Simulation summary

At the PBEsol+DMFT level, Mo1 N1 V2 (space group P4/nmm, tetragonal) shows a theoretical energy band gap of 0.00 eV.
At the evGW0 level, ordered Hg0.25Zn0.75Be2Se3 (space group Cm, monoclinic) shows a theoretical energy band gap of 3.60 eV.
According to vdW-DF-C09, MgCdZnHgSe4 (space group Pmm2) (1 + 1 superlattice) has a theoretical energy band gap of 0.64 eV.
At the LDA level, lithium tetraselenophosphate (Li3PSe4) (space group Pmn21, orthorhombic) (1.5 GPa) shows a theoretical energy band gap of 1.78 eV.
Measurements on Sr3SiO (Pnma) find an optical gap of 0.84 eV (from a Tauc plot for a direct gap, at room temperature, by diffuse reflectance, on a pressed powder). According to PBEsol0, orthorhombic inverse perovskite Sr3SiO ([010], [001] shear strain component = +6.75%) has a theoretical energy band gap of 1.34 eV.
At the HISS level, Ba3 La1 (space group P-6m2, hexagonal) shows a theoretical energy band gap of 0.00 eV.
According to HSE06, Au3 Bi2 In1 (space group I4/mmm, tetragonal) has a theoretical energy band gap of 0.00 eV.
In the lab, NbN (phase not stated) shows a band gap of 0 eV (a metal, no gap). According to MN12-SX, WC-type niobium mononitride has a theoretical energy band gap of 0.00 eV.
According to HSE06, Al1 Mg5 Ni6 (space group Immm, orthorhombic) has a theoretical energy band gap of 0.00 eV.
At the HSE06 level, Ga16 Ni7 S32 Se1 (space group C2/m, monoclinic) shows a theoretical energy band gap of 1.17 eV.
According to HSE06, FeF3·9H2O (space group R3, rhombohedral) has a theoretical energy band gap of 4.72 eV.
At the HSE06 level, a chemically disordered alloy of GaxFe1−xAs (x = 0.75) (space group F-43m, cubic) shows a theoretical energy band gap of 0.95 eV.
At the HSE06 level, F6 K2 Np1 Rb1 (space group P21/c, monoclinic) shows a theoretical energy band gap of 2.40 eV.
At the r2SCANh level, Sr3Zr4Ge(AsO4)8 (space group Cm) shows a theoretical energy band gap of 4.88 eV.
According to r2SCAN+rVV10, Ag1 Bi1 Br5 Cs1 (space group C2/c, monoclinic) has a theoretical energy band gap of 2.38 eV.
According to r2SCAN+rVV10+SOC, Cu1 Ge1 Ti2 (space group P4/mmm, tetragonal) (biaxially strained by +1% in the (001) plane) has a theoretical energy band gap of 0.00 eV.
According to HLE17, Hf1 O1 Se1 (space group P4/nmm, tetragonal) has a theoretical energy band gap of 1.38 eV.
According to HSE06, Bi1 Li2 Sc1 Te4 (space group P2/m, monoclinic) (lattice fixed to that of Li2YBiTe4) has a theoretical energy band gap of 1.78 eV.
At the LDA level, Co1 Ru1 Y4 (space group I422, tetragonal) shows a theoretical energy band gap of 0.00 eV.
According to r2SCAN+rVV10, Cs1 Li1 Mg1 S2 (space group C2/m, monoclinic) has a theoretical energy band gap of 3.79 eV.
According to HSE06, YAlS3 (space group R-3) has a theoretical energy band gap of 2.97 eV.
According to HSE06, RbTlCdS3 (space group Cc) has a theoretical energy band gap of 2.14 eV.
At the HSE06 level, Sr3RhAmO6 (space group R-3c) shows a theoretical energy band gap of 3.20 eV.
According to AK13, Bi1 Nb1 O6 Sn2 (space group R3, rhombohedral) has a theoretical energy band gap of 2.43 eV.
As measured, O1 S6 Sn2 Sr2 Zn1 (P-421m) has a band gap of 3.52 eV. At the r2SCANh level, O1 S6 Sn2 Sr2 Zn1 (space group P-421m, tetragonal) (at the r²SCAN equilibrium geometry) shows a theoretical energy band gap of 3.11 eV.
According to r²SCAN, Hf1 In1 Ru2 (space group Fm-3m, cubic) has a theoretical energy band gap of 0.00 eV.
At the HSE06 level, Rh1 Si2 Tc1 Yb1 (space group I-4m2, tetragonal) shows a theoretical energy band gap of 0.00 eV.
At the HSE06 level, Ba2 F8 Po1 (space group Imm2, orthorhombic) shows a theoretical energy band gap of 6.38 eV.
Experimentally, unstrained AlN (2H, P63mc) has a band gap of 6.2 eV (300 K). At the PBEsol+D3(BJ) level, aluminum nitride (AlN) (uniaxial ε_[0001] = +1%, ε_⊥ = 0) shows a theoretical energy band gap of 4.17 eV.
According to DD-r2SCANH with spin-orbit coupling, As2 Ba1 O6 (space group P-31m, trigonal) has a theoretical energy band gap of 6.99 eV.
According to r²SCAN, Nb2 Rh1 Zr2 (space group I4/mmm, tetragonal) has a theoretical energy band gap of 0.00 eV.
According to r²SCAN, Ti2 V1 Zn2 (space group C2/m, monoclinic) has a theoretical energy band gap of 0.00 eV.